L10 FePt (P4/mmm) by rev-vdW-DF2 -> spin moment of Fe 2.94 μB, spin moment of Pt 0.00 μB; vs experiment: ordered moment = 2.8 μB (for Fe, by neutron diffraction, on a bulk sample)
schafarzikite (FeO<sub>4</sub>Sb<sub>2</sub>) by revPBE -> spin moment of Fe 3.37 μB; vs experiment: ordered moment = 3.8 μB (for Fe, 4.2 K, neutron powder diffraction)